TeO₂ (tellurium dioxide) [C2/c], Cl_O center by HSE06 (remark: further charges may be stable) → (−1/+1) CTL above the VBM 2.45 eV, (−1/+1) CTL below the CBM 1.32 eV
Gd₃Mn₂C₆ [P6₃/m] by r2SCAN → Gd 5d contribution to N(EF) in states per eV per Gd atom 0.23, Gd 4f contribution to N(EF) in states per eV per Gd atom 0.030, Mn 3d contribution to N(EF) in states per eV per Mn atom 0.39, C 2p contribution to N(EF) in states per eV per C atom 0.11
Ni₇GeO₁₂ [C2] by r2SCAN+DMFT at 600 K with no U on the anions, paramagnetic, at long wavelengths → long-wavelength index of refraction from dynamical mean-field theory 3.56
MgRhSi [Pnma] by r2SCAN → shear modulus G 58.2 GPa, Young modulus 153 GPa, Poisson's ratio 0.31, density 5.62 g cm⁻³, bulk modulus (K) 136 GPa, AU 0.15
KMnF₄·H₂O (10-1) surface [C2/c], outermost layer H, subsurface HO by r2SCAN+U → shift of the outer H atoms toward the vacuum, relative to the slab midplane -0.06 angstrom
BaZnB₂O₅ [C2], n-type carriers by r2SCAN+SOC → (PF/τ)_max (300 K) 3.0 ×10¹⁰ W/(m K² s), (PF/τ)_max (600 K) 8.4 ×10¹⁰ W/(m K² s), (PF/τ)_max (900 K) 15 ×10¹⁰ W/(m K² s)
FeCo₂Ga [Fm-3m], +1.5% strain applied along the [111] axis by CHGNet 0.3.0 (machine-learned potential) → elastic strain energy 1.449 meV per atom, uniaxial normal stress (compression negative) 2.562 GPa
HfNi4As2 [P42/mnm] by r2SCAN → Re εr at 633 nm wavelength 1.3, ε2 at 633 nm 13
Li₂NpO₃ [Cmmm] by r2SCAN+U → formation energy relative to the convex hull 27 meV per atom, density 6.56 g cm⁻³
Ta6MoC7 [C2/m] by r2SCAN → average DOS within approximately ±0.4 eV of the Fermi level 0.320 states/eV per atom
amorphous Si91Al9 oxynitride with 9% N by r2SCAN+rVV10 (remark: a learned potential made the glass) → density 2.305 g cm⁻³, Young modulus 80.741 GPa, mean number of nearest neighbours around a cation 3.995, average nearest-neighbor bond length 1.646 angstrom, formation energy -2.762 eV per atom
rock-salt NbN (100) contact on Cu₂ZnSiTe₄ (001) by r2SCAN+rVV10 with HSE06 band edges (remark: this method failed a lab check: a barrier's change between two metals on one substrate) → Schottky barrier to the conduction band 0.09 eV, Schottky barrier to the valence band 0.79 eV
K₃DyV₂O₈ [P-3m1] by r2SCAN → high-frequency dielectric constant 3.17, index of refraction (n) 1.78, n_max − n_min 0.010, below-gap reflectance 0.079, αe 22.8 Å³ per formula unit, largest ωLO among the polar modes 1011 cm^-1
Sc₄TiTa₂N₈ [C2/m] by r2SCAN → ΔEf -1.81 eV per atom
Sc₃Co₂ [C2/m] by r2SCAN → Néel temperature 270 K, mean-field estimate of the ordering temperature 413 K, TCW 301 K, magnon velocity (minimum) 13 km/s
SnS2 [R-3m] by r2SCAN+rVV10 (remark: without LO-TO splitting) → highest Γ-point phonon frequency 362 cm^-1; vs experiment: SnS2 (P-3m1): highest zone-centre phonon = 339 cm⁻¹ (single crystal, room-temperature far-infrared reflectivity)
SrLaAgSeS₂ [Cmcm] by r2SCAN+rVV10 (remark: without LO-TO splitting) → highest Γ-point phonon frequency 260 cm^-1
V₅Zn [Cmmm] by r2SCAN → single-crystal elastic constant C11 193 GPa, single-crystal elastic constant C12 77.4 GPa, single-crystal elastic constant C13 127 GPa, single-crystal elastic constant C22 196 GPa, single-crystal elastic constant C23 97.7 GPa, single-crystal elastic constant C33 194 GPa
BaGeO3 [P212121], K on Ba's site, in the growth that favours it most by r2SCAN with HSE06 band edges → defect formation energy of the +1 charge state for EF at the valence band edge 1.64 eV, defect formation energy of the 0 charge state for EF at the valence band edge 1.68 eV, defect formation energy of the -1 charge state for EF at the valence band edge 3.19 eV
Gd₃Si₂O₆Cl₅ [C2/m], recoil-free γ-ray resonance absorption by gadolinium-155 by r2SCAN → average isomer shift relative to the SmPd₃ source 0.56 mm/s
Sr₅Zn₂Bi [I4/mcm] by r2SCAN (remark: metallic, and in good metals electrons carry most of the heat) → bulk modulus divided by modulus of rigidity 3.01, speed of longitudinal sound waves 2.83 km/s, transverse speed of sound 1.36 km/s, Debye sound velocity vD 1.53 km/s, Debye temp. 137 K, glass limit of κ_lat 0.28 W/m·K
LaBrCl₂ [P2₁/m] by HSE06 → computed VBM–CBM gap 5.15 eV
NbW₂ [I4/mmm] by r2SCAN, with independent particles → thin-film extinction coefficient (k) at λ = 365 nm 3.00, real part of the film's complex refractive index at 365 nm 2.93
Ti₂Ni₉In [P4/mmm] by r2SCAN → site-resolved magnetic moment (Ti) -0.05 μB
Ru₅Ni [P-6m2], at 10 GPa by r2SCAN → softest optical mode frequency at q = 0 (negative if unstable) 85.70 cm^-1
Al₄GeO₈ [C2/m], Al_Ge center by r2SCAN with HSE06 band edges (remark: further charges may be stable) → E_ZPL (electron capture, initial charge 0) 4.01 eV, Franck–Condon relaxation energy on electron trapping by the 0 charge state 1.39 eV, average phonon energy for electron capture in charge state 0 78 meV, lower limit of the Huang-Rhys parameter for electron capture at q = 0 17.8, classical barrier for electron capture by multiphonon emission at a center of charge 0 1.24 eV, PL peak position for radiative electron capture by the 0 charge state 2.62 eV
a-Ge–Te–Se (17 at.% Ge, 11 at.% Te and 72 at.% Se) by r2SCAN with HSE06's shift (remark: a learned potential made the glass; this method failed a lab check: Tauc gap, between like materials) → computed Tauc optical gap 1.44 eV
cotunnite-type CaH2 [Pnma], (100) surface, ending in H over H and Ca, from the bulk band edges by r2SCAN → conduction band minimum below the vacuum level 2.07 eV
CsNiRuBr₆ [P312] by HSE06 → computed direct band gap 1.96 eV
monoclinic Nb₆C₅ [C2/m] by r2SCAN → avg. on-site spring constant k of Nb 278 N/m, avg. on-site spring constant k of C 249 N/m
ZrTaW₄ [F-43m] by r2SCAN → interband contribution to ε2 at 3 eV 25, interband contribution to ε2 at 5 eV 14
SrGa₁₂O₁₉ (strontium hexagallate) [P6₃/mmc] by r2SCAN → average Bader volume of Sr 16.6 Å³, average Bader volume of Ga 7.3 Å³, average Bader volume of O 12.0 Å³